First-principles data

Crystal  Symmetry  System  Functional  Volume [A^3/atom]  lab value
Cu2RhBr6  R-3  -  rVV10  24.3  -
EuZn  P4/mmm  -  HISS  28.4  EuZn (Pm-3m): volume 27.61 Å³/atom (diffraction)
O4TiZr  Pmmm  +2.4% uniaxial strain along [010]  SevenNet-l3i5 (machine-learned potential)  12.3  -
AcAgSe3Sr  P2_1/m  -  r²SCAN+rVV10  29.6  -
KCN5O2  Cc  -1.5% biaxial strain in the (001) plane  DFT (r2SCAN)  13.6  -
F6O4SrZr3  Fm-3m  -  DFT (r2SCAN)  11.7  -
Ba2PtNiS6  Fm-3m  at 1 GPa  DFT (PBEsol)  20.2  -
CaF6FeMn  P4_2nm  -  r²SCAN+U  13.7  -